Calculated properties

Formula  Symmetry  Theory  Result  observed
chromium  Im-3m, #229  r2SCAN  zero point swelling 0.71 % of volume; volume at 300 K 13.16 Å³/atom; density at 300 K 6.56 g/cm³; static bulk modulus 105 GPa; bulk modulus at 0 K 102 GPa; bulk modulus at 300 K 99 GPa  volume = 11.99 Å³/atom (diffraction), density = 7200 kg/m³ (at STP), bulk modulus = 160 GPa (bcc)
Al8Sb5As3  R3  MS1  volume 24.8 Å³/atom  -